We ran PET-OMAD-S (machine-learned potential) on marcasite iron ditelluride (FeTe2) [Pnnm] and found that its lowest zone-center optical phonon frequency (negative if imaginary) is 102.6 cm^-1, its directionally averaged linear coefficient of thermal expansion (CTE) at room temperature is 9.582 10⁻⁶/K, its mean Gruneisen parameter ⟨γ⟩ (300 K) is 1.563, its heat capacity C_p at room temperature is 71.25 J/(mol K) and its entropy S at T = 298.15 K is 97.56 J/(mol K). Experiment gives it a heat capacity of 17.621 cal/(mol K) (ε, 298 K) and a standard entropy of 100.3 J/(mol K) (298 K). We ran DFT-PBEsol on rhombohedral cadmium titanium oxide (CdTiO3) and found that its lowest zone-center optical phonon frequency (negative if imaginary) is 111.8 cm^-1, its directionally averaged linear coefficient of thermal expansion (CTE) at room temperature is 8.063 10⁻⁶/K, its mean Gruneisen parameter ⟨γ⟩ (300 K) is 1.421, its heat capacity C_p at room temperature is 99.35 J/(mol K) and its entropy S at T = 298.15 K is 103.15 J/(mol K). As measured, CdTiO3 (R-3) has a standard entropy of 104.6 J/(mol K) (hexagonal, 298 K). As measured, CdTiO3 (phase not stated) has a heat capacity of 98.5 J/(mol K) (298 K). We ran PET-OMAD-S (machine-learned potential) on rock-salt lithium iodide (LiI) and found that its directionally averaged linear coefficient of thermal expansion (CTE) at room temperature is 37.50 10⁻⁶/K, its mean Gruneisen parameter ⟨γ⟩ (300 K) is 1.586, its heat capacity C_p at room temperature is 50.36 J/(mol K) and its entropy S at T = 298.15 K is 83.82 J/(mol K). In experiments on it, the linear thermal expansion coefficient is 56 10⁻⁶/K (273 to 350 K), the Grüneisen parameter is 2.26 (rock salt, single crystal, 295 K, thermodynamic), the heat capacity is 51.04 J/(mol K) (298 K) and the standard entropy is 87 J/(mol K) (298 K). We ran r²SCAN+rVV10, quasi-harmonic to first order, at constant pressure, with the electrons' part, if any on zinc-blende ZnSe and found that its C_P (r²SCAN, T = 300 K) is 47.6 J/(mol K). When ZnSe (F-43m) is measured, the heat capacity is 49 J/(mol K) (300 K). We ran PBEsol, quasi-harmonic to first order, at constant pressure on ordered Ga₀.₂₅Al₀.₇₅ [Pm3̄m] and found that its isobaric heat capacity C_p at room temperature (PBEsol) is 24.8 J/(mol K). We ran r²SCAN, harmonic, at constant volume on delafossite copper(I) aluminate (CuAlO2) [R3̄m] and found that its molar heat capacity at constant volume at 298 K (harmonic, r²SCAN) is 70.0 J/(mol K). When Al1 Ba1 F6 K1 [P3m1] is calculated with PBEsol, harmonic, at constant volume, the PBEsol harmonic phonon heat capacity C_V at 298 K is 190.8 J/(mol K). We ran a learned potential, quasi-harmonic to first order, at constant pressure, on a structure that the potential relaxed and DFT didn't on Nb2 Sc1 Sn3 Zr3 [P6₃/mcm] and found that its molar heat capacity C_p at room temperature using a machine-learning force field is 216.9 J/(mol K). We ran PET-OMAD-S (machine-learned potential) on 4H-Ag [P63/mmc] and found that its lowest zone-center optical phonon frequency (negative if imaginary) is 59.10 cm^-1, its directionally averaged linear coefficient of thermal expansion (CTE) at room temperature is 17.84 10⁻⁶/K, its linear thermal expansion coefficient perpendicular to the c axis at room temperature is 21.44 10⁻⁶/K, its c-axis coefficient of thermal expansion (CTE) at room temperature is 10.63 10⁻⁶/K, its mean Gruneisen parameter ⟨γ⟩ (300 K) is 2.495 and its heat capacity C_p at room temperature is 25.23 J/(mol K). In experiments on Ag (Fm-3m), the linear thermal expansion coefficient is 19.6 10⁻⁶/K (annealed), the linear thermal expansion coefficient is 20 10⁻⁶/K (273 to 373 K) and the heat capacity is 24.8 J/(mol K) (normal conditions). In experiments on Ag (close-packed, Fm-3m), the Grüneisen parameter is 2.4. In experiments on Ag (fcc, Fm-3m), the linear thermal expansion coefficient is 19.7 10⁻⁶/K (293 to 313 K). When KNi2Se2 [I4/mmm] (double counting: fixed, kelvin: 600) is calculated with PBEsol+DMFT at 600 K with a fixed double counting, paramagnetic, the paramagnetic DMFT band gap is 0.0 eV, the m*/m_band (DMFT) is 1.7, the DMFT electronic specific heat coefficient per formula unit is 19.3 mJ/(mol K²), the DMFT long-time local moment along one axis in the paramagnetic state, maximum over sites is 0.3 μB and the largest DMFT instantaneous on-site magnetic moment (z component) is 1.05 μB. As measured, KNi2Se2 (I4/mmm) has a band gap of 0 eV (metallic, no gap) and a Sommerfeld coefficient of 44 mJ/(mol K²) (with a mass enhanced only at low temperatures, from 2 to 10 K, by heat capacity, on a powder). We ran PET-OMAD-S (machine-learned potential) on GeSi7 [P-4m2] and found that its lowest zone-center optical phonon frequency (negative if imaginary) is 96.48 cm^-1, its directionally averaged linear coefficient of thermal expansion (CTE) at room temperature is 2.367 10⁻⁶/K, its mean Gruneisen parameter ⟨γ⟩ (300 K) is 0.360, its heat capacity C_p at room temperature is 164.00 J/(mol K) and its entropy S at T = 298.15 K is 172.80 J/(mol K). We ran DFT-PBEsol on rock-salt potassium iodide (KI) and found that its directionally averaged linear coefficient of thermal expansion (CTE) at room temperature is 41.58 10⁻⁶/K, its mean Gruneisen parameter ⟨γ⟩ (300 K) is 1.605, its heat capacity C_p at room temperature is 52.24 J/(mol K) and its entropy S at T = 298.15 K is 106.86 J/(mol K). Measurements on it find a linear thermal expansion coefficient of 40.2 10⁻⁶/K (293 K), a Grüneisen parameter of 1.63 (298 K, thermal expansion), a heat capacity of 52.93 J/(mol K) (298 K) and a standard entropy of 106.3 J/(mol K) (298.15 K). When Al1 Cu3 Ga2 O6 [C2/m] is calculated with DFT-PBEsol, the mean electronic dielectric constant ε_∞ is 5.829, the directionally averaged linear coefficient of thermal expansion (CTE) at room temperature is 6.524 10⁻⁶/K, the mean Gruneisen parameter ⟨γ⟩ (300 K) is 1.076, the heat capacity C_p at room temperature is 228.2 J/(mol K), the entropy S at T = 298.15 K is 232.9 J/(mol K) and the directionally averaged long-wavelength refractive index is 2.414. We ran DFT-PBEsol on In1 Na1 S2 [R3̄m] and found that its lowest zone-center optical phonon frequency (negative if imaginary) is 125.2 cm^-1, its directionally averaged linear coefficient of thermal expansion (CTE) at room temperature is 17.98 10⁻⁶/K, its linear thermal expansion coefficient perpendicular to the c axis at room temperature is 14.58 10⁻⁶/K, its c-axis coefficient of thermal expansion (CTE) at room temperature is 24.77 10⁻⁶/K, its mean Gruneisen parameter ⟨γ⟩ (300 K) is 1.447 and its heat capacity C_p at room temperature is 95.56 J/(mol K). We ran PET-OMat, harmonic, at constant volume, on a structure that the potential relaxed and DFT didn't on Cu4 Ni5 O9 [C2/m] and found that its harmonic phonon heat capacity at 298 K calculated with a machine-learned potential is 371 J/(mol K). When Al(SeO₃)Br·6H₂O [R3] is calculated with a learned potential, harmonic, at constant volume, on a structure that the potential relaxed and DFT didn't, the harmonic phonon heat capacity at 298 K calculated with a machine-learned potential is 302 J/(mol K). When low quartz (silicon dioxide) (SiO2) is calculated with PET-OMAD-S (machine-learned potential), the entropy S at T = 298.15 K is 44.58 J/(mol K). Measurements on SiO2 (P3221) find a standard entropy of 41.8 J/(mol K) (α-quartz, 298.15 K). We ran PET-OMAD-S (machine-learned potential) on L12 NbRh₃ and found that its lowest zone-center optical phonon frequency (negative if imaginary) is 154.6 cm^-1, its directionally averaged linear coefficient of thermal expansion (CTE) at room temperature is 8.632 10⁻⁶/K, its mean Gruneisen parameter ⟨γ⟩ (300 K) is 2.345, its heat capacity C_p at room temperature is 95.80 J/(mol K) and its entropy S at T = 298.15 K is 123.64 J/(mol K). When B1 Hf1 Sc2 Sn1 [P4/mmm] is calculated with PBEsol, quasi-harmonic to first order, at constant pressure, with the electrons' part, if any, the isobaric heat capacity C_p at room temperature (PBEsol) is 111.0 J/(mol K). When As7 Re3 [Im3̄m] is calculated with PBEsol, quasi-harmonic to first order, at constant pressure, with the electrons' part, if any, the isobaric heat capacity C_p at room temperature (PBEsol) is 239 J/(mol K). Experiment gives it a heat capacity of 248.64 J/(mol K) (single crystal, 298.15 K). We ran PBEsol, harmonic on Co2 Cr1 O6 [C2/m] and found that its PBEsol first phonon gap edge ratio (upper/lower, 1 if gapless) is 1, its E_ZPE from PBEsol phonons is 80.4 meV atom⁻¹, its vibrational contribution to the entropy at T = 298 K from DFT-PBEsol is 120.6 J/(mol K) and its PBEsol harmonic phonon heat capacity C_V at 298 K is 155.7 J/(mol K). When NbVIr6 [Fm-3m] is calculated with DFT-PBEsol, the directionally averaged linear coefficient of thermal expansion (CTE) at room temperature is 6.402 10⁻⁶/K, the mean Gruneisen parameter ⟨γ⟩ (300 K) is 2.399, the heat capacity C_p at room temperature is 194.72 J/(mol K) and the entropy S at T = 298.15 K is 264.00 J/(mol K). When NaCaBi [Pnma] (element: Na) is calculated with PBEsol, harmonic, the PBEsol first phonon gap edge ratio (upper/lower, 1 if gapless) is 1, the E_ZPE from PBEsol phonons is 20.9 meV atom⁻¹, the vibrational contribution to the entropy at T = 298 K from DFT-PBEsol is 130.8 J/(mol K), the PBEsol harmonic phonon heat capacity C_V at 298 K is 72.6 J/(mol K), the Na-projected mean phonon frequency from PBEsol is 124 cm^-1 and the DFT-PBEsol per-axis ⟨u²⟩^(1/2) of Na at T = 298 K is 0.172 Å. We ran PBEsol, harmonic, at constant volume on rhombohedral perovskite BiAlO₃ (element: Bi) and found that its PBEsol harmonic phonon heat capacity C_V at 298 K is 96.0 J/(mol K).